Computed values

BaTaF7 (P21/m, #11), p-type conduction | HSE06 with spin–orbit coupling (remark: The holes are so heavy that they may hop rather than move in bands, which the calculation assumes) | absolute Seebeck coefficient S(T = 900 K) at doping level N = 1e+18 cm⁻³: 877 uV/K | absolute Seebeck coefficient S(T = 900 K) at doping level N = 1e+19 cm⁻³: 679 uV/K | absolute Seebeck coefficient S(T = 900 K) at doping level N = 1e+20 cm⁻³: 480 uV/K | absolute Seebeck coefficient S(T = 900 K) at doping level N = 1e+21 cm⁻³: 282 uV/K
double perovskite BiCs2F6Na, conduction electrons | r2SCAN with spin–orbit coupling | absolute Seebeck coefficient S(T = 600 K) at doping level N = 1e+18 cm⁻³: -677 uV/K | absolute Seebeck coefficient S(T = 600 K) at doping level N = 1e+19 cm⁻³: -479 uV/K | absolute Seebeck coefficient S(T = 600 K) at doping level N = 1e+20 cm⁻³: -284 uV/K | absolute Seebeck coefficient S(T = 600 K) at doping level N = 1e+21 cm⁻³: -110 uV/K
Ti3MoN4 (Pm-3m) | r²SCAN | D$_{calc}$: 6.37 g/cm³ | decomposition energy ΔE$_d$ (compound minus competing phases): 95 meV per atom | E$_{coh}$: 6.35 eV per atom | D(E$_F$): 0.56 per eV per atom
magnesium thioaluminate (MgAl$_2$S$_4$) (R$\bar{3}$m) | HSE | theoretical bandgap energy: 2.98 eV; vs expt.: MgAl2S4 (Pnma): band gap = 4.14 eV (single crystal, 300 K, optical energy gap)
TaRuRhAl (I$\bar{4}$m2) | GGA-PBEsol | bulk elastic modulus: 247 GPa
ZnSiAsP (I2$_1$2$_1$2$_1$), at 600 K | r²SCAN | intragrain lattice thermal conductivity along a for a grain size of 100 nm: 4.3 W m-1 K-1 | intragranular κ$_{lat}$ along the b axis (grain size 100 nm): 4.3 W m-1 K-1 | grain-interior phonon thermal conductivity parallel to c at 100 nm grain size: 3.6 W m-1 K-1
amorphous SnO$_2$, Ag$_\text{i}$, mean over sites | HSE (remark: this method missed its lab check; a learned potential made the glass; often inside a band) | vertical transition level (+2 → +3) relative to the valence band maximum: -0.52 eV | E$_C$ − E$_t$, vertical transition +2 → +3: 2.83 eV | vertical transition level (+2 → +1) relative to the valence band maximum: 2.35 eV | E$_C$ − E$_t$, vertical transition +2 → +1: -0.04 eV
Mn13Pd7Si (Imm2) | r²SCAN (remark: the magnetic order is undecided) | max. atomic moment: 3.93 Bohr magnetons | magnetisation μ$_{0M}$: 0.15 T | modulus of the electron spin polarization P(E$_F$): 1 % | energy advantage of parallel spin alignment over the best alternative arrangement: -249 meV per magnetic atom